First-principles data

r²SCAN predicts that LiRuO2F2 in #109 has a maximum atomic magnetic moment μ_max of 1.11 Bohr magnetons, a magnetization of 0.00 T and a lowest energy among non-FM spin configurations, referenced to FM of -104 meV per magnetic atom.
r2SCAN+U gives Rb2LiMoF6 in Fm-3m a density of 4.44 g cm⁻³.
Stillinger-Weber (force field) gives ordered Zn0.5Hg0.5S in #115 a mixing enthalpy with respect to F-43m ZnS and F-43m HgS of 15.76 meV atom⁻¹.
r2SCAN+rVV10, averaged at 300 K gives TlGeIBr2 in Cm an avg. mh* of 0.13 m_e.
Measurements on Fe2GeO4 (Fd-3m) find a density of 5.55 g/cm³ (spinel). r2SCAN+U predicts that Fe2GeO4 in Fd-3m has a density of 5.49 g cm⁻³ and a signed distance to the hull of all other phases (positive above) of -42 meV atom⁻¹.
Experimentally, FeSe2 (Pnnm) has a Debye temperature of 366 K (calorimetric, low-temperature limit). PBEsol predicts that marcasite-type iron diselenide in #58 has a ΘD (elastic) of 486.0 K.
r²SCAN gives Hf3Mo3SiSb2 in #189 a magnetic moment per atom of 0.00 μB per atom.
PET-OMAD-S (machine-learned potential) predicts that HfNbN2 in #187 has an elastic stiffness coefficient c44 of 126.6 GPa, a Hill-averaged Poisson ratio of 0.278, a longitudinal sound velocity vl (polycrystalline) of 6.268 km/s, a transverse sound velocity vt of the polycrystalline aggregate of 3.475 km/s and a ΘD (elastic) of 520.1 K.
In experiments on AgNO2 (Imm2), the density is 4.45 g/cm³ (293 K). HSE06 gives silver nitrite (AgNO2) in #44 a calculated minimum vertical gap between the valence and conduction bands of 4.26 eV, a density of 3.90 g cm⁻³ and a signed distance to the hull of all other phases (positive above) of 103 meV atom⁻¹.
r²SCAN gives Ti6BP2 in #189 a magnetic moment per atom of 0.00 μB per atom.
r²SCAN predicts that Ag3Cu4F12 in I4mm (remark: the magnetic order is undecided) has a magnetic moment per atom of 0.03 μB per atom.
HSE06 predicts that CdHg2S3 in Cm has a calculated Eg (direct) of 0.967 eV.
r²SCAN predicts that Ta2NbPN in #63 has an E_form of -0.95 eV atom⁻¹.
r²SCAN predicts that Hf2Fe3Co3B4 in #191 has a volume of 10.3 Å3/atom.
r²SCAN gives MnCrO3 in #204 a density of 5.28 g cm⁻³, a cohesive energy of 5.22 eV atom⁻¹ and a total DOS at the Fermi energy of 0.41 per eV per atom.
Experiment gives AlSb (F-43m) a volume of 28.86 Å³/atom (diffraction). LDA gives cubic aluminum antimonide a volume of 28.3 Å3/atom.
Experiment gives OsAsS (P21/c) an optical gap of 1.3 eV (298 K, approximate, diffuse reflectance). GLLB-SC predicts that osarsite (OsAsS) in P21/c has a calculated band gap Eg of 1.84 eV.
r2SCAN+rVV10 gives LiAg2TaTe4 in I222 an E_exf of 18.7 meV/Å^2.
PBEsol+D3(BJ) gives trigonal Te in P3121 (+1.5% biaxial strain in the (11-20) plane) a lowest optical phonon frequency at Γ (imaginary shown as negative) of 76.52 cm-1.
Stillinger-Weber (force field) gives CdZn3SeTe3 in #156 a bulk modulus B0 of 53 GPa.
r²SCAN predicts that Sr3Hg2Tl in P4/mmm has a volume of 32.0 Å3/atom.
r2SCAN+rVV10 gives Ba2PtTe in R-3m a magnetic moment per atom of 0.00 μB per atom.
r2SCAN+rVV10 gives BaSrAuN in Cmcm a density of 7.26 g cm⁻³, a signed distance to the hull of all other phases (positive above) of -15 meV atom⁻¹ and a cohesive energy of 3.96 eV atom⁻¹.
PET-MAD-S 1.6 (machine-learned potential) predicts that Pb2MgSe2Te in #139 has a lowest optical phonon frequency at Γ (imaginary shown as negative) of 27.23 cm-1.